Simulation summary

revTPSS gives L12 CoPt3 a spin magnetic moment μ_S on the cobalt atom of 2.09 μB and a spin magnetic moment μ_S on the platinum atom of 0.27 μB. Experiment gives it an ordered moment of 1.64 μB (for Co, polarized neutron diffraction) and an ordered moment of 0.26 μB (L1_2 ordered, for Pt, bulk, chemically ordered, polarized neutron scattering). r²SCAN+rVV10 predicts that a (0001)-oriented MnCr2O8 surface (space group P-3) has a valence band maximum below the vacuum level of 8.97 eV. DFT (r2SCAN) predicts that Pb2TeI2 (space group R-3m) has a high-frequency dielectric constant ε_∞ (r2SCAN) of 8.77. DFT (r2SCAN) predicts that L10 iron platinum (space group P4/mmm) has an average linear thermal expansion coefficient at 100 K of 8.3 ×10⁻⁶ K⁻¹, an average linear thermal expansion coefficient at 200 K of 10.9 ×10⁻⁶ K⁻¹, an average linear thermal expansion coefficient at 300 K of 11.6 ×10⁻⁶ K⁻¹, an average linear thermal expansion coefficient at 400 K of 11.8 ×10⁻⁶ K⁻¹, an average linear thermal expansion coefficient at 500 K of 12.0 ×10⁻⁶ K⁻¹ and an average linear thermal expansion coefficient at 700 K of 12.2 ×10⁻⁶ K⁻¹. DFT (r2SCAN) gives CsMoO2F3 (space group Imma) an EFG V_zz (Cs) of 6.33 ×10²¹ V/m², an asymmetry parameter of the electric field gradient at Cs of 0.09, a magnitude of the Cs quadrupole coupling constant of 0.525 MHz, a highest NQR transition frequency for Cs of 0.112 MHz, an EFG V_zz (Mo) of -6.47 ×10²¹ V/m² and an asymmetry parameter of the electric field gradient at Mo of 0.05. MACE-MPA-0 (machine-learned potential) predicts that RuNiP (space group P-62m) has a lowest q = 0 optical phonon frequency ν_opt (minus sign if imaginary) of 75.87 cm⁻¹. DFT-PBEsol predicts that LaSn2O6 (space group I-42m) has a DOS within ~0.4 eV of E_F of 0.739 states/eV per atom. the RPA on a reaction (on r²SCAN's orbitals) gives marcasite iron disulphide (reaction: release_Fe) an energy to give off solid Fe by the RPA of 1.69 eV per Fe atom. SOGGA gives ordered InAs0.8Sb0.2 (space group I-4m2) a Hill shear modulus of 24.19 GPa, a Young's modulus (Voigt–Reuss–Hill average) of 63.19 GPa, an elastic stiffness c11 of 92.32 GPa, an elastic stiffness c12 of 27.63 GPa, an elastic stiffness c13 of 43.55 GPa and an elastic stiffness c33 of 74.28 GPa. r²SCAN+rVV10 gives Ba4CaLa3Te8 (space group R-3m) a 5p orbital population per Ba atom (occupied states) of 6.0, an occupied Ba 5p band centre relative to E_F of -14.64 eV, a 5d orbital population per La atom (occupied states) of 2.1, a 4f orbital population per La atom (occupied states) of 0.2, an occupied La 4f band centre relative to E_F of -2.62 eV and a 5s orbital population per Te atom (occupied states) of 1.7. DFT (r2SCAN) predicts that B5C2N5 (space group Pmma) has a bulk elastic modulus of 131 GPa. DFT (r2SCAN) predicts that CaMg3Nb5 (space group Cm) has a magnetic moment of 0.00 μ_B/atom. r²SCAN+rVV10 predicts that glassy SiCN:H (49 at.% Si, 23 at.% C, 19 at.% N and 9 at.% H, 2.643 g/cm3) (remark: a learned potential made the glass) has a harmonic c_V at 100 K of 0.182 kJ/(kg K), a harmonic c_V at 150 K of 0.352 kJ/(kg K), a harmonic c_V at 200 K of 0.510 kJ/(kg K), a harmonic c_V at 250 K of 0.645 kJ/(kg K), a harmonic c_V at 300 K of 0.755 kJ/(kg K) and a harmonic c_V at 400 K of 0.914 kJ/(kg K). r²SCAN+U+rVV10 predicts that CsMnCl3 (space group R-3m) has a T_N of 57 K, a magnetic transition temperature from mean-field theory (MFT) of 108 K, a Curie–Weiss θ of -115 K, a spin-wave bandwidth of 12 meV, a maximum magnon velocity of 4.7 km/s and a magnon velocity (minimum) of 3.1 km/s. In the lab, it shows a Néel temperature of 69 K (I, EPR and antiferromagnetic resonance) and a Curie-Weiss temperature of -145 K (trigonal). hybrid DFT (HSE06) predicts that Bi2(SO4)3 (bismuth sulphate) (space group C2/c) has a theoretical VBM–CBM gap of 6.02 eV. r²SCAN+rVV10 predicts that NaMg2(SO3)2(OH)·H2O (space group P-1) has a single-crystal elastic constant C24 of -8.8 GPa, a single-crystal elastic constant C25 of -2.3 GPa, a single-crystal elastic constant C26 of 0.5 GPa, a single-crystal elastic constant C34 of -17.7 GPa, a single-crystal elastic constant C35 of 1.7 GPa and a single-crystal elastic constant C36 of 3.9 GPa. r²SCAN with HSE06 band edges gives Ca vacancy in CaSn(BO3)2 (space group R-3) (in the growth that favours it most) a ΔE_f(q = -1) with the Fermi energy at the VBM of 6.02 eV and a ΔE_f(q = -2) with the Fermi energy at the VBM of 8.16 eV. DFT (r2SCAN) predicts that a random mixed crystal of Nb3In0.75Bi0.25 (space group Pm-3n) has a heat of mixing of 3.9 meV per atom, a ΔH_mix/[x(1 − x)] of 0.083 eV per shared site, a D_calc of 9.17 g/cc and a relative volume of mixing ΔV_mix/V_Vegard of 0.4 %. DFT (r2SCAN) gives Ba3MgGe2 (space group Ibam) (remark: may be too low, without LO-TO splitting) a maximum phonon frequency of 217 cm⁻¹. r²SCAN+U+rVV10 predicts that CsAgMoCl6 (space group P312) has a Curie temperature T_C of 6.8 K, a magnetic transition temperature from mean-field theory (MFT) of 12 K, a Curie–Weiss θ of 12 K, a spin-wave bandwidth of 4.6 meV, a D_sw of 11 meV Å² and a magnetic exchange stiffness (A_ex) of 0.03 pJ/m. optB86b-vdW gives zircon-type lutetium orthophosphate (space group I41/amd) an elastic stiffness c33 of 376 GPa, an elastic stiffness c44 of 82.1 GPa and an elastic stiffness c66 of 22.2 GPa. Experimentally, LuPO4 (I41/amd) has a C33 of 382 GPa (Brillouin scattering), a C44 of 84.6 GPa (Brillouin scattering) and a C66 of 21.7 GPa (Brillouin scattering). r²SCAN+U predicts that CrSnO2 (space group P63/mmc) has a μ_0M_s of 0.65 T and a DOS spin polarization at E_F of 2 %. hybrid DFT (HSE06) gives SrTeO4 (space group C2/c) a theoretical VBM–CBM gap of 3.41 eV. DFT-PBEsol predicts that RbKTe (space group P4/nmm) (remark: doubtful) has a hole effective mass (harmonic mean over directions) of 1.265 m_e.